Simulation summary

rhombohedral In(OH)₃ (R3c) by HSE => calculated band gap 4.7 eV [experiment: In(OH)3 (cubic, Im-3): band gap = 4.99 eV (powder, UV-vis diffuse reflectance)]
YInCl2, sheet, two layers, turned 180°, Cl over Cl by PBE+D3(BJ) => N(E) within ~0.2 eV of EF 0.982 states/eV per atom, adhesion energy between the two layers 0.189 J/m2
rhombohedral sodium gold silicide (Na₂Au₃Si) (R3̄m) by r²SCAN => net magnetic moment μ 0.0 μ_B/atom
InAlP2 (P-4m2), +1.6% uniaxial strain along [110] by GGA-PBEsol => mean transverse normal strain -0.554 %
orthorhombic PbCl₂, temperature: 300, carriers: holes, doping: 19 by strained cells' stresses (r2SCAN+rVV10) => longitudinal elastic stiffness given to AMSET 50 GPa
triclinic sodium chromium fluoride (NaCr₂F₆) (P1̄) by r2SCAN+U (remark: the magnetic order is undecided) => net magnetic moment μ 0.8 μ_B/atom
tetragonal strontium silver germanide (SrAg₂Ge₂) (I4/mmm) by r²SCAN => modulus of rigidity 36 GPa, E 91 GPa
trigonal ordered Ta₀.₂₅Nb₀.₇₅SSe (P3m1) by rev-vdW-DF2 (remark: doubtful: the average over energy may be far from the value at the Fermi level itself, and can even change the other way) => N(E) within ~0.4 eV of EF 0.690 states/eV per atom